Computed values

| Formula | Symmetry | System | Theory | Volume per atom [Å³ per atom] | expt. |
|---|---|---|---|---|---|
| ordered GaTe$_{0.5}$Se$_{0.5}$ | P3m1 | - | r²SCAN+D3(BJ) | 27.3 | - |
| YCo$_{2}$Ga$_{3}$ | P6/mmm | - | r²SCAN | 15.5 | - |
| GeSiC | Ima2 | under 3 GPa | PET-OMat-S (machine-learned potential) | 13.6 | - |
| Zr2Nb | I4/mmm | - | r²SCAN | 21.3 | - |
| NdTbBr$_{5}$ | P2$_{1}$/m | - | r²SCAN+rVV10 | 29.6 | - |
| SbAs$_{9}$Cl$_{26}$ | P$\bar{1}$ | - | rev-vdW-DF2 | 29.0 | - |
| Co4RuAl3 | P4mm | - | PET-OMat-S (machine-learned potential) | 12.4 | - |
| WRu$_{3}$CoSi$_{5}$ | P4mm | (001) in-plane biaxial strain of -1.2% | HSE06 | 12.0 | - |
| NaGa(SeO$_{4}$)$_{2}$ | C2/m | - | r²SCAN | 13.0 | - |
| CuAuO$_{2}$ | I4$_{1}$22 | - | r²SCAN | 12.8 | - |
| Sr$_{2}$CaRhO$_{6}$ | P2$_{1}$/c | - | r²SCAN | 13.7 | - |
| Lu2Si2S7 | C2/m | - | PBEsol | 23.0 | - |
| Ge$_{3}$S$_{5}$ | Cmcm | - | r²SCAN+rVV10 | 25.2 | - |
| BaSrGa4O8 | P-31m | - | HSE06 | 14.6 | - |
| Rh$_{2}$GaSi$_{2}$ | C2/m | - | PBEsol | 14.5 | - |
| C6H8Cl4Hg2N2 | P-1 | - | r²SCAN+D4 | 13.9 | volume 13.95 Å³/atom (100 K, diffraction) |
| TiPt6Sn | R-3m | - | r²SCAN | 15.7 | - |
| MnIr$_{5}$ | Cmmm | - | r²SCAN | 14.0 | - |
| Sr$_{2}$La$_{2}$O$_{5}$ | P2$_{1}$/m | - | r²SCAN | 17.2 | - |
| CaLaON | R3m | - | r²SCAN | 16.6 | - |
| LiBiF$_{6}$ | P312 | - | HISS | 13.3 | LiBiF6 (R-3): volume 13.55 Å³/atom (diffraction) |
| Fr2AgBiBr5Cl | I4mm | - | PBEsol | 34.5 | - |
| double perovskite Sr$_{2}$CoNbO$_{6}$ | Fm$\bar{3}$m | - | r²SCAN | 11.7 | - |
| ZnInGa | P4/nmm | - | HSE06 | 20.2 | - |